Simulation summary

| Formula | Space group | System | Theory | Remark | Result | expt. |
|---|---|---|---|---|---|---|
| monoclinic WLi₂ON₂ | Cc, no. 9 | - | a learned potential, on a structure that the potential relaxed and DFT didn't | - | volume of the MLFF-optimized structure without DFT optimization 11.95 Å³ per atom; energy of formation ΔE_f from a machine-learned interatomic potential at the geometry optimized with that potential rather than DFT -1.162 eV per atom; MLIP energy above competing phases (MLIP-relaxed structure, no DFT relaxation) 106 meV atom⁻¹ | - |
| orthorhombic IrLa₃O₇ | Cmcm, no. 63 | - | r2SCAN+rVV10 | - | largest site-resolved magnetic moment 0.81 μ_B; saturation magnetisation μ_0M_s 0.00 T; FM stabilisation energy against the most favourable competing order -17 meV per magnetic atom | - |
| rhombohedral InBP₂(11-20) surface | R3m, no. 160 | 3.7 Å film | revPBE+D3(BJ) | - | surface EA 4.1 eV | - |
| orthorhombic Ga₄P₃SCl | Pca2₁, no. 29 | - | r2SCAN+D4 | or more | largest principal effective mass of holes 50 m0 | - |
| tetragonal ordered LiBr₀.₅Cl₀.₅ | P4/mmm, no. 123 | - | DFT-PBE | - | mixing energy relative to LiCl and LiBr in the Fm-3m structure 14.30 meV atom⁻¹ | - |
| orthorhombic Os₃RuMn | Cmcm, no. 63 | double counting: fixed, kelvin: 600 | PBEsol+DMFT at 600 K with a fixed double counting, paramagnetic | - | paramagnetic DMFT band gap 0.0 eV; m*/m_band (DMFT) 1.8; electronic specific heat coefficient γ per formula unit from dynamical mean-field theory 18.9 mJ/(mol K²); long-lived local magnetic moment (DMFT) 1.5 μ_B; DMFT instantaneous local magnetic moment 2.61 μ_B | - |
| tetragonal Ru₃TaTi₂ | P4/mmm, no. 123 | - | DFT-r2SCAN | - | bulk resistivity × MFP, c direction 20.38 10⁻¹⁶ Ω m²; Poisson's ratio from the Hill-averaged bulk and shear moduli 0.303; polycrystalline longitudinal elastic wave velocity v_l 5.973 km s⁻¹; v_t (polycrystal) 3.177 km s⁻¹; θ_D^el 430.2 K | - |
| LiV3Au2H4 | P4/mmm | - | DFT-PBEsol | - | calculated E_g 0.0 eV | - |
| orthorhombic CdMoTi₂ | Cmmm, no. 65 | - | r2SCAN+rVV10 | - | mean atomic volume 17 Å³ per atom | - |
| tetragonal AuCe₄N₄Br₃ | P4mm, no. 99 | - | DFT-r2SCAN | - | calculated smallest direct band-gap energy E_g,dir 1.41 eV | - |
| SrLaFe2O6 | C2/m | - | r2SCAN+U | - | enthalpy of formation -2.5 eV per atom | - |
| cubic Ta | Im-3m, no. 229 | at 8 GPa | DFT-PBEsol | - | a-axis length 3.243 Å; D_calc 17.61 g/cm³; average nearest-neighbour interatomic distance 2.809 Å; shortest center-to-vertex distance in the Ta coordination polyhedron 2.809 Å; longest Ta–X distance (X = first-shell neighbor) 2.809 Å; volumetric change -3.591 % | Ta (Im-3m) at ambient pressure: density 16.654 g/cm³ (given as specific gravity); Ta (bcc, Im-3m) at ambient pressure: a = 3.306 Å (293 K) |
| X1-Y₂SiO₅ | - | - | DFT-PBEsol | - | magnetic moment per atom 0.0 Bohr magnetons per atom | - |
| tetragonal Sc₂Ba₃O₅S | P4/mmm, no. 123 | - | DFT-r2SCAN | - | ε_s 26 | - |
| KZnP | P63/mmc | - | DFT-HSE06 | - | calculated E_g 1.7 eV | - |
| AlB2-type MgB₂ | - | -1.5% uniaxial strain along [11-20] | PET-OMat-S (machine-learned potential) | - | mean atomic volume 9 Å³ per atom | unstrained MgB2 (P6/mmm): volume 9.68 Å³/atom (diffraction) |
| Sc2AlSi2 | P4/mbm | - | r2SCAN, from the optical spectrum | - | Drude plasma frequency 3.36 eV | - |
| rhombohedral Sn₂Ca₂P₃ | R-3m, no. 166 | - | DFT-r2SCAN | - | D_calc 3.97 g/cm³; E_hull (compound itself excluded from the hull) 51 meV atom⁻¹; E_coh per atom 3.72 eV per atom; Fermi-level density of states 0.36 per eV per atom | - |
| tetragonal EuSO₄ | I-42m, no. 121 | - | DFT-HSE06 | - | E_g^HSE06 3.72 eV | - |
| orthorhombic NiCs₂Sb₂ | Cmmm, no. 65 | - | r2SCAN+rVV10 | - | mean atomic volume 36 Å³ per atom | - |
| orthorhombic Rh₇Na₃B₆ | F222, no. 22 | - | DFT-r2SCAN | - | enthalpy of formation -0.4 eV per atom | - |
| orthorhombic RhLaSi₂ | Cmcm, no. 63 | - | r2SCAN+rVV10 | - | magnetic moment per atom 0.0 Bohr magnetons per atom | - |
| rhombohedral IrK₂Se₆ | R-3, no. 148 | - | r2SCAN+rVV10 | - | mean atomic volume 25 Å³ per atom | - |
| YLuScAlO6 | R3 | - | MACE-MPA-0 (machine-learned potential) | - | G_H 77.19 GPa; isotropic Young's modulus in the Voigt–Reuss–Hill (VRH) scheme 200.8 GPa; elastic stiffness coefficient c11 302.3 GPa; elastic stiffness coefficient c12 144.2 GPa; elastic stiffness coefficient c13 103.3 GPa; elastic stiffness coefficient c33 230.3 GPa | - |
| monoclinic Re₂CaSrO₆ | P2₁/m, no. 11 | - | DFT-r2SCAN | - | enthalpy of formation -2.3 eV per atom | - |
| monoclinic NbRh₂NaO₆ | C2/m, no. 12 | - | DFT-r2SCAN | - | enthalpy of formation -1.7 eV per atom | - |
| orthorhombic KCoVO₄·H₂O | Pmn2₁, no. 31 | - | r2SCAN+U | - | largest site-resolved magnetic moment 2.58 μ_B; saturation magnetisation μ_0M_s 0.00 T; FM stabilisation energy against the most favourable competing order -5 meV per magnetic atom | - |
| CsBaBr3 | Cmcm | - | r2SCAN+rVV10 | - | D_calc 4.06 g/cm³; E_coh per atom 3.79 eV per atom | CsBaBr3 (phase not stated): density 3.8 g/cm³ (single crystal, Eu-doped) |
| orthorhombic YMnO3 | Pnma | - | r2SCAN+U | - | largest site-resolved magnetic moment 3.35 μ_B; saturation magnetisation μ_0M_s 0.82 T; FM stabilisation energy against the most favourable competing order 2.6 meV per magnetic atom | ordered moment 3.89 μB (for Mn, 1.7 K, neutron powder diffraction); YMnO3 (hexagonal, P63cm): saturation moment per atom 0.04 μB (in a saturating field, average per Mn over oxygen-deficient strained film on Al2O3 with coexisting ferromagnetic and antiferromagnetic regions, SQUID magnetometry) |
| cubic Rh₃TaH | Pm-3m, no. 221 | - | isotropic Eliashberg theory in PBEsol | - | superconducting critical temperature T_c from the isotropic Eliashberg equations 0.0 K | - |
| tetragonal PbTl₂Sr | P4/mmm, no. 123 | - | r2SCAN, from the optical spectrum | - | Drude plasma frequency 6.89 eV | - |
| tetragonal GaMn₂Y₂Ge₃ | I-4m2, no. 119 | - | DFT-r2SCAN | - | D_calc 6.27 g/cm³; E_hull (compound itself excluded from the hull) 10 meV atom⁻¹; E_coh per atom 4.28 eV per atom; Fermi-level density of states 0.32 per eV per atom | - |